DFT results

The (001) surface of Ba2TiO4 (space group P21/c) (ending in Ba over O, from the bulk band edges) was studied in hybrid DFT (HSE06), where its surface electron affinity equals -0.69 eV.
Hf4C3O (space group Cmmm, #65) was studied in LDA (VWN), where its theoretical band gap equals 0.00 eV.
Zn2MnCl6 (space group C2/c) was studied in r2SCAN+U+rVV10, where its distance to the next valence band of its spin equals 0.00 eV.
C14H14Cl2CuN2O (space group P21, #4) was studied in r2SCAN+rVV10, where its energy above hull equals 173 meV/atom, its cohesive energy equals 4.91 eV/atom and its density equals 1.73 g/cm³.
Within r2SCAN shifted to the HSE06 gap, Nb2NdPrO8 (space group I-4, #82) is found to have a refractive index at 589 nm (across c) of 2.12 and a refractive index at 589 nm (along c) of 2.05.
Within DFT (r2SCAN), AlTaTi (space group P63/mmc, #194) (remark: without LO-TO splitting) is found to have a highest zone-center phonon of 361 cm⁻¹.
GaAgMgBa (space group R3m, #160) (external pressure of 1.5 GPa) was studied in v2-sregTM, where its density of states within about 0.2 eV of the Fermi level equals 0.661 states/eV per atom and its mean Fermi velocity equals 3.404 10⁵ m/s.
Bi on the Pb site (Bi_Pb) in Pb6B10O21 (space group P-1, #2) (lattice site 2i, frac. coords [0.24, 0.26, 0.06]) was studied in r2SCAN with HSE06 band edges (remark: further charges may be stable), where its emission width at 300 K (hole capture at charge 0) equals 0.76 eV.
Pm on the Cd site (Pm_Cd) in CdBeGe2P4 (space group I-4, #82) was studied in r2SCAN with HSE06 band edges (remark: 4f levels left out), where its transition level above valence band (+1/-1) equals 1.27 eV and its transition level below conduction band (+1/-1) equals 0.45 eV.
Within r2SCAN+rVV10 shifted to the HSE06 gap, Sr2ScGaTe5 (space group Cmc21) is found to have a theoretical onset above band gap of 0.04 eV, an onset of direct absorption at 10 per μm of 2.53 eV, a direct absorption at 589 nm of 6.9 per μm and an efficiency of an ideal solar cell 0.5 μm thick by direct absorption of 30.6 %.
Within r2SCAN with HSE06 band edges, Mg on the Al site (Mg_Al) in CuAu-ordered Ga0.5Al0.5As is found to have a transition level above valence band (0/-1) of 0.04 eV and a transition level below conduction band (0/-1) of 1.80 eV.
GaScIn2N4 (space group Cm) was studied in DFT (r2SCAN), where its lowest optical phonon at the zone centre (negative if imaginary) equals 95.23 cm⁻¹, its mean electronic relative permittivity equals 8.414 and its long-wavelength refractive index (mean over directions) equals 2.901.
Al7Ag2Y3 (space group R-3m, #166) was studied in DFT (r2SCAN) (remark: metallic, and in good metals electrons carry most of the heat), where its electronic thermal conductivity by Wiedemann Franz at 300 K equals 35 W/(m K), its bulk over shear modulus equals 1.46, its longitudinal sound speed equals 6.05 km/s, its transverse sound speed equals 3.62 km/s, its mean sound speed equals 4.01 km/s, its Debye temperature equals 444 K and its minimum lattice thermal conductivity equals 1.0 W/(m K).
Pb3P2O8 (space group C2/c, #15) was studied in hybrid DFT (HSE06), where its theoretical layer band gap equals 4.83 eV.
Within hybrid DFT (HSE06), Ca2Sb (space group I4/mmm) is found to have a theoretical least direct gap of 0.62 eV, a theoretical band gap with spin-orbit coupling of 0.43 eV and a theoretical least direct gap with spin-orbit coupling of 0.62 eV.
Within r2SCAN+rVV10, AlBa2SbSe5 (space group Cmc21, #36) is found to have a distance to the next valence band of 0.09 eV.
ordered SnSSe0.5Te0.5 (space group Cm, #8) was studied in MS-PBEl (remark: doubtful: it includes the strain energy of another functional's geometry), where its formation energy equals -0.21 eV per atom.
BeLiRbF4 (space group P63, #173) was studied in DFT (r2SCAN), where its r2SCAN gap without the coupling equals 7.81 eV.
Interstitial Y in KY3F10 (space group Fm-3m) was studied in hybrid DFT (HSE06), where its transition level above valence band (+3/+2) equals 6.59 eV, its transition level below conduction band (+3/+2) equals 2.57 eV, its transition level above valence band (+2/+1) equals 7.17 eV, its transition level below conduction band (+2/+1) equals 1.99 eV, its transition level above valence band (+1/0) equals 8.34 eV and its transition level below conduction band (+1/0) equals 0.82 eV.
211 MAX phase AlV2C was studied in BLYP, where its formation energy equals -0.48 eV per atom. In experiments on it, the formation enthalpy is -188 kJ/mol, or -0.488 eV per atom (at 298 K, from a reaction's equilibrium temperature).
Ru2CaAs2 (space group I4/mmm, #139) was studied in DFT (r2SCAN), where its electron phonon coupling lambda equals 0.27, its three lowest branches share of lambda equals 51 %, its superconducting temperature equals 0.00 K, its superconducting temperature anisotropic equals 0.00 K, its Sommerfeld coefficient with phonon enhancement equals 4.0 mJ/(K² mol of formula units) and its states of both spins at Fermi level equals 0.27 per eV per atom.
C10H6O6 (space group C2/c, #15) was studied in HISS, where its theoretical band gap equals 3.55 eV.
N-type conduction in V2BaO6 (space group C222, #21) was studied in r2SCAN with spin–orbit coupling, where its Seebeck coefficient at 300 K (doping 1e+18 per cm³) equals -682 μV/K, its Seebeck coefficient at 300 K (doping 1e+19 per cm³) equals -484 μV/K, its Seebeck coefficient at 300 K (doping 1e+20 per cm³) equals -292 μV/K and its Seebeck coefficient at 300 K (doping 1e+21 per cm³) equals -123 μV/K.
C on the O site (C_O) in sinoite (Si2ON2) (defect formation energy minimized over growth conditions) was studied in r2SCAN with HSE06 band edges, where its formation energy with Fermi level at valence band top (charge +2) equals 2.84 eV, its formation energy with Fermi level at valence band top (charge +1) equals 3.31 eV, its formation energy with Fermi level at valence band top (charge 0) equals 3.83 eV, its formation energy with Fermi level at valence band top (charge -1) equals 7.30 eV and its formation energy with Fermi level at valence band top (charge -2) equals 12.27 eV.
Within DFT (r2SCAN), sarcopside-type Mg3P2O8 is found to have a rms displacement at 298 K (O, a) of 0.083 Å, a rms displacement at 298 K (O, b) of 0.076 Å and a rms displacement at 298 K (O, c) of 0.081 Å.
Nb4CuC2S4 (space group P3m1, #156) was studied in r2SCAN+rVV10, where its mean Bader basin volume (Cu) equals 12.4 Å³, its mean Bader basin volume (Nb) equals 11.6 Å³, its mean Bader basin volume (C) equals 12.0 Å³ and its mean Bader basin volume (S) equals 21.2 Å³.
Within r2SCAN+rVV10, Nb on the Hf site (Nb_Hf) in Hf2PbSrO6 (space group Amm2, #38) (sublattice concentration 1/6) is found to have a net spin moment of the cell of 1 μB and a largest spin moment on one atom of 0.453 μB.
Within DFT (r2SCAN), Ir2ZnSr6O12 (space group C2/m, #12) is found to have a sizes of spin moments (with spin-orbit coupling, Ir) of 0.69 μB.
C18H14O2Se2 (space group P-1, #2) (external pressure of 1 GPa) was studied in r2SCAN+D3(BJ), where its lowest optical phonon at the zone centre (negative if imaginary) equals 49.78 cm⁻¹.
Within DFT (r2SCAN), Hf2C (space group Fd-3m, #227) is found to have a Poisson's ratio (Hill average) of 0.277, a longitudinal speed of sound in a polycrystal of 4.614 km/s, a transverse speed of sound in a polycrystal of 2.563 km/s and an elastic Debye temperature of 334.6 K.
Within evGW@r2SCAN, Al3SbAs2 (space group I-4m2, #119) is found to have a theoretical smallest direct gap of 2.289 eV.
In on the Bi site (In_Bi) (next to 8 Bi and 4 Sr) in ordered Sr0.5Ca0.5Bi3 (space group P4/mmm, #123) (sublattice concentration 1/24) was studied in TASK (remark: doubtful), where its density of states within about 0.4 eV of the Fermi level equals 0.460 states/eV per atom.